DFT results

UNiAs2 (P4/nmm)
functional: r²SCAN
shear modulus: 42 GPa

Bi2Te2Se0.4S0.6 (R-3m), chemically disordered alloy
functional: HSE06
calculated Eg: 0.73 eV

Hf3Ni2Pt2As4 (Pm)
functional: HSE06
calculated E_gap with SO coupling: 0.00 eV

C2H3KN8O2 (P-1), p-type conduction
functional: r2SCAN + spin-orbit coupling
remark: The holes are so heavy that they may hop rather than move in bands, which the calculation assumes
maximum S²σ/τ at room temperature: 3.7 ×10¹⁰ W/(m K² s)
maximum S²σ/τ at 600 K: 3.5 ×10¹⁰ W/(m K² s)
maximum S²σ/τ at 900 K: 2.9 ×10¹⁰ W/(m K² s)

Sb(SO4)2 (P-3m1)
functional: r2SCAN+rVV10
calculated Eg: 0.00 eV

RhIn5 (I4/mcm)
functional: HSE06
density of states within about 0.4 eV of the Fermi energy: 0.359 states/eV per atom

SrLu2O4 (Pnma), site: Sr
functional: PBEsol ΔSCF, scaled to measurement
estimated lowest 4f→5d absorption energy of Ce³⁺: 2.93 eV

Nb4AuSiC2 (P-6m2), (11-20) surface, 4.8 Å film
functional: HSEsol
remark: doubtful: it includes the strain energy of another functional's geometry
surface energy γ: 2.62 J/m^2

PtPdCo2Ni2 (Imm2)
functional: r2SCAN+rVV10
net magnetic moment μ: 0.99 μB per atom

HfSe2/In2Se3-oct heterobilayer
functional: r2SCAN+rVV10 with HSE06 band edges
remark: this method failed a lab check: barrier for holes
barrier height for holes going from In2Se3-oct to HfSe2: -0.972 eV

beta-cristobalite SiO2 (I-42d), Re substitutional on Si (Re_Si), 1 in 16
functional: r²SCAN
remark: doubtful: two programs disagree under PBEsol
maximum site-projected spin moment: 0.542 μB

ordered NaBr0.25Cl0.75 (Amm2), on the lattice of Ag4BrCl3
functional: M05-2X
calculated Eg: 8.33 eV